Computed values

Q: What does DFT-r2SCAN give for Cu2MgSiSe3S in Cm (remark: without LO-TO splitting)?
A: The maximum zone-center phonon frequency (no LO-TO splitting) is 462 cm-1.

Task: estimate the SevenNet-0+D3(BJ) (machine-learned potential) result for monoclinic RhAlBr₆ in C2 (on the lattice of RhAlCl6) (remark: without LO-TO splitting).
Answer: maximum zone-center phonon frequency (no LO-TO splitting) 314 cm-1

Q: What does HSEsol give for MgAuSeI in Pmc21 (remark: without LO-TO splitting)?
A: The maximum zone-center phonon frequency (no LO-TO splitting) is 297 cm-1.

Q: What does DFT-PBEsol give for orthorhombic MgCdZn₂S₄ in Amm2 (remark: without LO-TO splitting)?
A: The maximum zone-center phonon frequency (no LO-TO splitting) is 363 cm-1.

Task: estimate the DFT-r2SCAN result for Ca2SbN3 in C2/c (remark: without LO-TO splitting).
Answer: maximum zone-center phonon frequency (no LO-TO splitting) 661 cm-1

Q: What does DFT-HSE06 give for rhombohedral AuAgCl₆ in R-3 (-1.5% biaxial strain in the (0001) plane, other dimensions held) (remark: without LO-TO splitting)?
A: The maximum zone-center phonon frequency (no LO-TO splitting) is 332 cm-1.

Task: estimate the DFT-PBEsol result for trigonal Ga₃Al₃P₂As₄ in P3m1 (remark: without LO-TO splitting).
Answer: maximum zone-center phonon frequency (no LO-TO splitting) 434 cm-1

Q: What does DFT-r2SCAN give for MgHfO3 in R3c (remark: without LO-TO splitting)?
A: The maximum zone-center phonon frequency (no LO-TO splitting) is 762 cm-1.

Q: What does WC give for trigonal InAl₂ in P-3m1 (remark: without LO-TO splitting)?
A: The maximum zone-center phonon frequency (no LO-TO splitting) is 255 cm-1.

Task: estimate the PET-MAD-S 1.6+D3(BJ) (machine-learned potential) result for C8H7NO2 in P21 (remark: without LO-TO splitting).
Answer: maximum zone-center phonon frequency (no LO-TO splitting) 3378 cm-1

Q: What does MACE-MPA-0 (machine-learned potential) give for cubic NbIr₇ in Fm-3m (remark: without LO-TO splitting)?
A: The maximum zone-center phonon frequency (no LO-TO splitting) is 181 cm-1.

Q: What does SevenNet-l3i5 (machine-learned potential) give for tetragonal LiSr₂AgO₄ in P4/mmm (remark: without LO-TO splitting)?
A: The maximum zone-center phonon frequency (no LO-TO splitting) is 549 cm-1.

Q: What does EAM (force field) give for trigonal CoNiCuAl₂ in P3m1 (remark: without LO-TO splitting)?
A: The maximum zone-center phonon frequency (no LO-TO splitting) is 330 cm-1.

Task: estimate the DFT-HSE06 result for tetragonal Rb₂AgIrCl₆ in I4/m (remark: without LO-TO splitting).
Answer: maximum zone-center phonon frequency (no LO-TO splitting) 329 cm-1

Q: What does GFN1-xTB (tight binding) give for B2PN in I-42d (remark: without LO-TO splitting)?
A: The maximum zone-center phonon frequency (no LO-TO splitting) is 897 cm-1.

Q: What does DFT-PBEsol give for Ba10CaLa in I4/mmm (remark: without LO-TO splitting)?
A: The maximum zone-center phonon frequency (no LO-TO splitting) is 113 cm-1.

Q: What does DFT-r2SCAN give for Rb6OTe2 in Fm-3m (remark: without LO-TO splitting)?
A: The maximum zone-center phonon frequency (no LO-TO splitting) is 294 cm-1.

Q: What does DFT-r2SCAN give for monoclinic SrVO₂(PO₄) in P2₁/c (remark: without LO-TO splitting)?
A: The maximum zone-center phonon frequency (no LO-TO splitting) is 1143 cm-1.

Task: estimate the r2SCAN+rVV10 result for 2H-MoTe₂ in P6₃/mmc (remark: without LO-TO splitting).
Answer: maximum zone-center phonon frequency (no LO-TO splitting) 292 cm-1
Experimentally, MoTe2 (P63/mmc) has a highest zone-centre phonon of 290 cm⁻¹ (micro-Raman).

Task: estimate the DFT-r2SCAN result for Bi3Mg2Nb3O14 in R-3m (remark: has imaginary modes; without LO-TO splitting).
Answer: maximum zone-center phonon frequency (no LO-TO splitting) 855 cm-1

Task: estimate the DFT-PBEsol result for rhombohedral Sn₂Ge₂SSe₃ in R3m (-1.5% uniaxial strain along [11-20]) (remark: doubtful: it relaxed to a cell whose proportions differ from the given one's by over 8%; without LO-TO splitting).
Answer: maximum zone-center phonon frequency (no LO-TO splitting) 220 cm-1

Q: What does r2SCAN+D3(BJ) give for rhombohedral VSn₂Se₆ in R-3 (remark: not the ground state; doubtful; without LO-TO splitting)?
A: The maximum zone-center phonon frequency (no LO-TO splitting) is 228 cm-1.

Task: estimate the rVV10 result for triclinic C₁₄H₁₄N₄O₄ in P-1 (at 4 GPa) (remark: without LO-TO splitting).
Answer: maximum zone-center phonon frequency (no LO-TO splitting) 3182 cm-1

Task: estimate the DFT-r2SCAN result for orthorhombic Sr₃ZrF₁₀ in Cmcm (remark: has imaginary modes; without LO-TO splitting).
Answer: maximum zone-center phonon frequency (no LO-TO splitting) 588 cm-1

Task: estimate the DFT-r2SCAN result for CuGePSe in R3m (on the lattice of CuGePS) (remark: without LO-TO splitting).
Answer: maximum zone-center phonon frequency (no LO-TO splitting) 419 cm-1

Task: estimate the DFT-r2SCAN result for orthorhombic TaPt₂ in Immm (+1.2% shear strain between [100] and [010]) (remark: without LO-TO splitting).
Answer: maximum zone-center phonon frequency (no LO-TO splitting) 172 cm-1

Task: estimate the rVV10 result for PtSeTe in P-3m1 (remark: without LO-TO splitting).
Answer: maximum zone-center phonon frequency (no LO-TO splitting) 189 cm-1

Task: estimate the BEEF-vdW result for orthorhombic GeS (remark: without LO-TO splitting).
Answer: maximum zone-center phonon frequency (no LO-TO splitting) 326 cm-1

Task: estimate the PET-MAD-S 1.6 (machine-learned potential) result for orthorhombic HgSn₃TeSe₃ in Amm2 (remark: without LO-TO splitting).
Answer: maximum zone-center phonon frequency (no LO-TO splitting) 157 cm-1

Q: What does DFT-r2SCAN give for Ca5Nb4O15 in P-3m1 (remark: has imaginary modes; without LO-TO splitting)?
A: The maximum zone-center phonon frequency (no LO-TO splitting) is 913 cm-1.

Task: estimate the BLYP result for cubic Ca₃GeO₅ in P-43m (on the lattice of Sr3GeO5) (remark: without LO-TO splitting).
Answer: maximum zone-center phonon frequency (no LO-TO splitting) 635 cm-1

Task: estimate the DFT-r2SCAN result for orthorhombic Pt₅Al₃ in Pbam (remark: without LO-TO splitting).
Answer: maximum zone-center phonon frequency (no LO-TO splitting) 360 cm-1